Simulation summary

Compound  Symmetry  System  Functional  Remark  Result  experiment
InAlNSb  R3m  -  SevenNet-l3i5 (machine-learned potential)  without LO-TO splitting  highest Γ-point phonon frequency 601 cm^-1  -
indium(I) bromide  #225  -  r2SCAN  -  hole effective mass in the heaviest direction 0.30 m0; separation ΔE between the top valence band and the next lower band at the hole band edge 2.82 eV; smallest splitting between the lowest and next conduction bands near the conduction band minimum 1.95 eV; smallest energy separation to the next band among states near the valence band maximum 2.72 eV  -
NbN-gated GaN with a 12-monolayer nitride barrier (layer sequence 9×Al, 1×In, 2×Al) and In in channel monolayer 3 at strain ε = −2%  -  -  Ours   (PBE)  planes in order from the GaN  sheet carrier density 13.2 10¹²/cm²; smallest buckling of any nitride plane 0.60 Å; depth of the 2DEG 6.00 Å; intersubband spacing 1.11 eV  -
Se6Br4  C2/m  -  r2SCAN+D4  -  mass per unit volume 4.15 g/cm3; E_hull (compound itself excluded from the hull) 94 meV per atom  -
BiInBr₄ (bismuth indium bromide)  #88  -  HSE06  -  computed band gap 2.43 eV  -
CaZr₂CN₂  #164  -  r2SCAN  -  net spin moment 0.00 μB/atom  -
SnBiSbTe₄  -  2D form, untwisted bilayer, Te over a subsurface Te site of the other layer  HSE06@PBE  -  computed lowest direct bandgap 0.674 eV  -
NaPdTe (sodium palladium telluride)  #216  -  r2SCAN  -  V/N 22.4 Å3/atom  -
Pd₅HgAs (palladium mercury arsenide)  #123  -  r2SCAN  -  Drude plasma frequency calculated with r2SCAN 5.06 eV; r2SCAN square-wire resistivity ρ (w = 8 nm, T = 300 K) 24.9 micro-ohm cm; r2SCAN electron-phonon resistivity at 77 K in the Ziman approximation 1.74 micro-ohm cm; temperature coefficient of the phonon-limited resistivity at 300 K in r2SCAN 0.35 % per K; Drude momentum relaxation time at T = 300 K calculated with r²SCAN 20.6 fs; maximum-to-minimum directional resistivity ratio from the r²SCAN functional 1.05  -
KNaHfO₃ (potassium sodium hafnium oxide)  #15  -  r2SCAN  -  K_0 57 GPa  -
lanthanum tantalate  #36  -  r2SCAN  -  V/N 13.7 Å3/atom  volume = 13.72 Å³/atom (diffraction)
InAlN₂ (indium aluminum nitride)  #160  +3% equibiaxial strain in (0001)  PET-OMAD-S+D3(BJ) (machine-learned potential)  -  V/N 13.2 Å3/atom  -